compound, symmetry, case, method, remark, result, expt.
zirconium copper silicide (ZrCuSi), "Pnma, No. 62", "V_Zr⁰, under zirconium-rich conditions", r²SCAN, -, unrelaxed formation energy 3.83 eV; change of net moment 0.0 μB, -
Sb in place of Si at the interface of NiSi2(110) on Si(110), -, 1.59×10¹⁴ per cm², r²SCAN, a nearly equal site gives another shift; an idealized interface; this method failed its lab check, segregation energy (from the interior of Si) -0.51 eV; segregation energy (from the interior of NiSi2) -1.29 eV; partition energy (inside NiSi2 less inside Si) 0.77 eV; shift of the electron barrier (doped less clean) -0.12 eV, -
Mn2SiF8, C2/m, -, r2SCAN+U, -, elastic constant (C44) 20.2 GPa; elastic constant (C55) 35.1 GPa; elastic constant (C66) 12.6 GPa; elastic constant (C15) -20.0 GPa; elastic constant (C25) 14.0 GPa; elastic constant (C35) -24.3 GPa, -
Ca1 O10 P2 Zn2, "C2/c, No. 15", -, r²SCAN, -, bulk modulus 52 GPa, -
SnO(001) on top of Ca₄Al₆O₁₃(100), -, -, r2SCAN+rVV10 with HSE06 band edges, -, valence offset (film less substrate) 2.94 eV; conduction offset (film less substrate) -2.41 eV, -
intermetallic RhIrAl₂, "P4/mmm, No. 123", -, r²SCAN, -, states at the Fermi level per eV per atom of its element (Rh 4d) 0.42; states at the Fermi level per eV per atom of its element (Ir 5d) 0.30; states at the Fermi level per eV per atom of its element (Al 3p) 0.11, -
P-3m1 La2O3(0001) on R-3m RbTbS2(0001), -, -, r2SCAN+rVV10, -, work of separation 0.271 J/m²; shortest distance across 3.17 Å; interface dipole 0.696 eV, -
cesium plutonium chloride (Cs₂PuCl₆), "P-3m1, No. 164", -, r2SCAN+U, -, volume 33.1 Å³ per atom, volume 32.26 Å³/atom (diffraction)
Br4 Ge1 K2, "C2/m, No. 12", -, HSE06, -, energy of formation -1.35 eV per atom, -
tantalum aluminum boride (Ta₂AlB₆), "P6/mmm, No. 191", -, r²SCAN, -, bulk modulus 275 GPa, -
"a-ZrO₂-TiO₂ (38 mol% TiO₂, balance ZrO₂)", -, -, r2SCAN+rVV10, a learned potential made the glass, electronic dielectric constant 5.11; static dielectric constant 26.1, -
HT-TbTiGe, -, -, r²SCAN, -, colour CIELAB (L*) 75; colour CIELAB (a*) -3; colour CIELAB (b*) 8; colour CIELAB (C*) 8, -
hexagonal perovskite Ba₅Ta₄O₁₅, -, "Re_Ta (3-fold site), 1 of 4 replaced", r²SCAN, doubtful, substitution energy 5.73 eV, -
Fe3Co3Pt2, Fmmm, -, PBEsol, -, longest distance from Fe to its first shell of neighbours 2.577 Å, -
zinc chromium oxide (ZnCrO₄), "Cmcm, No. 63", -, r²SCAN, -, mean longitudinal polar phonon 52 meV, -
Ni12CuGa3, P4/mmm, -, r²SCAN, -, mean Bader basin volume (Ni) 11.0 Å³; mean Bader basin volume (Cu) 10.6 Å³; mean Bader basin volume (Ga) 10.9 Å³, -
TiN(100)/LaSeF(10-10) junction, -, -, r2SCAN+rVV10, this method failed a lab check: work of separation, work of separation 0.659 J/m², -
lithium lanthanum yttrium selenide (Li₃LaY₂Se₆), "C2/m, No. 12", -, r2SCAN shifted to the HSE06 gap, -, refractive index at 589 nm (perpendicular to the ab plane) 2.53; refractive index at 589 nm (along a) 2.66; refractive index at 589 nm (along b) 2.66, -
strontium palladium aluminum silicide (Sr₃PdAl₃Si₂), "P-62m, No. 189", -, r²SCAN, -, field gradient Vzz (Sr) 2.09 ×10²¹ V/m²; field gradient's asymmetry (Sr) 0.03; quadrupole coupling size (Sr) 15.4 MHz; highest NQR line (Sr) 2.57 MHz; field gradient Vzz (Pd) -1.96 ×10²¹ V/m²; field gradient's asymmetry (Pd) 0.00, -
Cs1 N1 O3 Os1, "Pnma, No. 62", -, HSE06, -, theoretical band gap 4.31 eV, -
SnP2Se6, R3, -, HSE06, -, theoretical least direct gap 1.57 eV, -
Ga6 Se1 Te5, "Cm, No. 8", -, rVV10, -, energy of formation -0.37 eV per atom, -
lithium palladium gallium oxide (LiPdGaO₄), "Imma, No. 74", -, r²SCAN, -, hole mass (along a) 0.72 m_e; hole mass (along c) 2.2 m_e; hole mass (along b) 7.5 m_e, -
magnesium aluminum selenide (MgAl₂Se₄), "R-3m, No. 166", -, r2SCAN + SOC, -, undoped conductivity over relaxation time (900 K) 0.00021 ×10¹⁸ per Ω m s, -
lanthanum aluminum oxide (La₃AlO), "Pm-3m, No. 221", -, optB88-vdW, -, density of states within about 0.2 eV of the Fermi level 0.663 states/eV per atom, -
Cmcm CrB(010) on Fm-3m MgO(100), -, -, r2SCAN+rVV10, -, shortest distance across 2.09 Å; interface dipole 1.96 eV, -
intermetallic MnGa₄, "Im-3m, No. 229", -, BLYP, -, energy of formation -0.15 eV per atom, -
As1 Sb1 Se2 Y4, "P2/m, No. 10", -, r2SCAN+rVV10, -, interband ε2 (0.5 eV) 9.4; interband ε2 (0.75 eV) 6.2; interband ε2 (1 eV) 3.6; interband ε2 (1.25 eV) 2.0; interband ε2 (1.5 eV) 1.6; interband ε2 (2 eV) 3.3, -
GaAl3N4, Pm, "Si on Al's site, site 1b at 1.0 0.5 0.5, in the growth that favours it most", r2SCAN with HSE06 band edges, -, formation energy with Fermi level in mid gap -0.23 eV, -
barium gallium germanide (Ba₇Ga₄Ge₉), "Fmm2, No. 42", -, r²SCAN, -, plasma frequency 1.59 eV; rms Fermi velocity 2.68 ×10⁵ m/s; resistivity times mean free path 62.3 ×10⁻¹⁶ Ω m²; lowest plasma frequency 0.90 eV; highest plasma frequency 2.38 eV; resistivity times mean free path along best axis 31.3 ×10⁻¹⁶ Ω m², -
intermetallic CaPd₂Cu₃, "P6/mmm, No. 191", -, r²SCAN, -, interband ε2 (3 eV) 9.7; interband ε2 (5 eV) 5.0, -
CsGdBeTe3, Cmcm, -, r²SCAN, -, largest atomic moment 7.01 μB; magnetisation 0.00 T; lead of parallel spins over the best other order -3 meV per magnetic atom, -